PuO2 (CaF2 type (C1), Fm-3m, Z = 4) | measured | cell volume V 156.6 Å³
LiFeAs (P4/nmm, Z = 2, single crystal, 90 K, single-crystal X-ray diffraction) | measured | cell volume V 89.83 Å³
CeCo2P2 (I4/mmm, Z = 2) | measured | cell volume V 145.7 Å³
GdFeO3 (Pnma, 20 atoms per cell, powder XRD) | measured | cell volume V 230 Å³
CaCO3 (R-3c, hexagonal axes, 30 atoms per cell, 295 K, diffraction) | measured | cell volume V 367.5 Å³
CuH14C6N4O12 (P-1, 37 atoms per cell, 148 K, diffraction) | measured | cell volume V 335 Å³
LiInSiO4 (Pnma, Z = 4, 293 K, diffraction) | measured | cell volume V 308.6 Å³
(VO)Si(PO4)2 (P4/ncc, Z = 4) | measured | cell volume V 624.9 Å³
BaTe2P4 (Pnma, 28 atoms per cell, diffraction) | measured | cell volume V 756.4 Å³
ZrNiSn (F-43m, 12 atoms per cell, laboratory powder XRD) | measured | cell volume V 227.9 Å³
YbFe2Ge2 (I4/mmm, Z = 2, powder XRD) | measured | cell volume V 162 Å³
AlCr2 (tetragonal, I4/mmm, Z = 2) | measured | cell volume V 77.59 Å³
CdH5C3N2Cl3 (C2/c, Z = 8, 173 K, diffraction) | measured | cell volume V 1570 Å³
H9C5N3 (P21/c, Z = 4, 213 K, diffraction) | measured | cell volume V 542.3 Å³
PrCuSeO (P4/nmm, 8 atoms per cell) | measured | cell volume V 140 Å³
RbNiBr3 (P63/mmc, 10 atoms per cell, diffraction) | measured | cell volume V 284 Å³
CsPbF3 (Pm-3m, Z = 1, diffraction) | measured | cell volume V 110.6 Å³
SrMoO4 (scheelite, I41/a, 24 atoms per cell, laboratory powder x-ray diffraction) | measured | cell volume V 349.7 Å³
ZnCr2O4 (cubic spinel, Fd-3m, 56 atoms per cell, single crystal, 300 K, X-ray diffraction) | measured | cell volume V 578.4 Å³
LiAuI4 (P21/c, Z = 2, diffraction) | measured | cell volume V 397.1 Å³
KAuSe (Cmcm, Z = 4, diffraction) | measured | cell volume V 351.3 Å³
GePd (Pnma, Z = 4, diffraction) | measured | cell volume V 126 Å³
EuZnSi (P63/mmc, Z = 2, diffraction) | measured | cell volume V 138.1 Å³
Ti3P (Ti3P type, P42/n, Z = 8) | measured | cell volume V 494.6 Å³
LiGaO2 (α, trigonal, R-3m, hexagonal axes, Z = 3) | measured | cell volume V 106.2 Å³
U2N3 (Mn2O3 type, Ia-3, Z = 16, X-ray diffraction) | measured | cell volume V 1218 Å³
Sc2Cl2N (Ta2S2C type, P-3m1, 5 atoms per cell, X-ray diffraction) | measured | cell volume V 85.58 Å³
Na4Th2Te3O15 (R-3c, hexagonal axes, Z = 12, 293 K, diffraction) | measured | cell volume V 3839 Å³
NpBe13 (cubic, Fm-3c, Z = 8) | measured | cell volume V 1082 Å³
Sr2RuO4 (I4/mmm, Z = 2, 295 K, diffraction) | measured | cell volume V 190.8 Å³
ScGaPd2 (Fm-3m, 16 atoms per cell, diffraction) | measured | cell volume V 255.6 Å³
FeSe (tetragonal, P4/nmm, 4 atoms per cell) | measured | cell volume V 78.22 Å³